Calculated properties

crystal	space group	method	result	experiment
Li2CuP2O7	C2/c	r²SCAN	modulus of rigidity 24.5 GPa; elastic modulus 63.7 GPa; Poisson coefficient 0.30; mass density 2.85 g/cm^3; inverse volume compressibility 43.7 GPa; universal anisotropy 3.7	-
MgNiRuSn	F-43m	r²SCAN	modulus of rigidity 63.0 GPa; elastic modulus 166 GPa; Poisson coefficient 0.32; mass density 8.43 g/cm^3; inverse volume compressibility 153 GPa; universal anisotropy 1.4	-
Sc4InC2As	P-6m2	r²SCAN	modulus of rigidity 61.6 GPa; elastic modulus 153 GPa; Poisson coefficient 0.24; mass density 4.68 g/cm^3; inverse volume compressibility 99.5 GPa; universal anisotropy 0.12	-
Y3V2N6	I4/mmm	r²SCAN	modulus of rigidity 101 GPa; elastic modulus 257 GPa; Poisson coefficient 0.28; mass density 5.60 g/cm^3; inverse volume compressibility 191 GPa; universal anisotropy 0.60	-
TcO3F	P21/c	r²SCAN+rVV10	modulus of rigidity 17.6 GPa; elastic modulus 43.2 GPa; Poisson coefficient 0.22; mass density 4.21 g/cm^3; inverse volume compressibility 24.3 GPa; universal anisotropy 1.1	-
MgSiO3 orthopyroxene	-	r²SCAN	modulus of rigidity 79.0 GPa; elastic modulus 191 GPa; Poisson coefficient 0.21; mass density 3.21 g/cm^3; inverse volume compressibility 108 GPa; universal anisotropy 0.10	shear modulus 75.4 GPa (enstatite, 298 K, Voigt-Reuss-Hill average), Poisson's ratio 0.215 (295 K, Voigt-Reuss-Hill average of measured elastic constants), density 3190 kg/m³ (enstatite), bulk modulus 107.5 GPa (enstatite, adiabatic); MgSiO3 (phase not stated): Young's modulus 90 GPa (ceramic)
YMnPd6	P4/mmm	r²SCAN	modulus of rigidity 48.8 GPa; elastic modulus 132 GPa; Poisson coefficient 0.35; mass density 10.1 g/cm^3; inverse volume compressibility 146 GPa; universal anisotropy 1.4	-
NaInSe2	I-42d	r²SCAN+rVV10	modulus of rigidity 6 GPa; elastic modulus 18 GPa	-
PbAs2O6	P-31m	r²SCAN	modulus of rigidity 61.9 GPa; elastic modulus 160 GPa; Poisson coefficient 0.29; mass density 6.57 g/cm^3; inverse volume compressibility 122 GPa; universal anisotropy 1.2	density 6.42 g/cm³ (288 K, specific gravity 15/15 C, crystalline salt)
CaFe6Ga6	Immm	r²SCAN	modulus of rigidity 68 GPa; elastic modulus 169 GPa	-
Ca2LaTaN4	Pmn21	r²SCAN	modulus of rigidity 28.8 GPa; elastic modulus 78.2 GPa; Poisson coefficient 0.36; mass density 5.38 g/cm^3; inverse volume compressibility 82.7 GPa; universal anisotropy 2.7	-
LaRuSi2	P21/m	r²SCAN	modulus of rigidity 61.5 GPa; elastic modulus 158 GPa; Poisson coefficient 0.29; mass density 6.42 g/cm^3; inverse volume compressibility 124 GPa; universal anisotropy 0.85	-
Ca10Ge6F	I-42m	r²SCAN	modulus of rigidity 26.5 GPa; elastic modulus 66.3 GPa; Poisson coefficient 0.25; mass density 3.28 g/cm^3; inverse volume compressibility 44.2 GPa; universal anisotropy 1.1	-
LaB4	P4/mbm	r²SCAN	modulus of rigidity 161 GPa; elastic modulus 368 GPa; Poisson coefficient 0.14; mass density 5.39 g/cm^3; inverse volume compressibility 173 GPa; universal anisotropy 0.03	density 5.44 g/cm³ (UB4 type, X-ray density)
Ca2ZrPd9	P4/mmm	r²SCAN	modulus of rigidity 47.9 GPa; elastic modulus 128 GPa; Poisson coefficient 0.33; mass density 9.34 g/cm^3; inverse volume compressibility 126 GPa; universal anisotropy 0.79	-
Na3Ca3AlP4	P63mc	r²SCAN	modulus of rigidity 26 GPa; elastic modulus 66 GPa	-
La4Ag2C	C2/m	r²SCAN	modulus of rigidity 15.9 GPa; elastic modulus 42.7 GPa; Poisson coefficient 0.34; mass density 6.67 g/cm^3; inverse volume compressibility 44.0 GPa; universal anisotropy 0.68	-
rock-salt CeS	-	r²SCAN	modulus of rigidity 45 GPa; elastic modulus 112 GPa	-
LiCa3AlAs2S2	P2/m	r²SCAN+rVV10	modulus of rigidity 44 GPa; elastic modulus 105 GPa	-
NbVB	I4/mmm	r²SCAN	modulus of rigidity 138 GPa; elastic modulus 349 GPa; Poisson coefficient 0.26; mass density 7.11 g/cm^3; inverse volume compressibility 243 GPa; universal anisotropy 1.0	-
Na2W2O7	Cmce	r²SCAN	modulus of rigidity 29 GPa; elastic modulus 73 GPa	-
Sc2Zr2Zn	I4/mmm	r²SCAN	modulus of rigidity 35.7 GPa; elastic modulus 92.9 GPa; Poisson coefficient 0.30; mass density 5.19 g/cm^3; inverse volume compressibility 77.4 GPa; universal anisotropy 1.0	-
Ba2Ni4Ga3Sn	P-4m2	r²SCAN	modulus of rigidity 19.9 GPa; elastic modulus 53.7 GPa; Poisson coefficient 0.35; mass density 7.00 g/cm^3; inverse volume compressibility 55.9 GPa; universal anisotropy 0.96	-
Co8Rh	I4/mmm	r²SCAN	modulus of rigidity 103 GPa; elastic modulus 265 GPa; Poisson coefficient 0.29; mass density 9.39 g/cm^3; inverse volume compressibility 210 GPa; universal anisotropy 1.3	-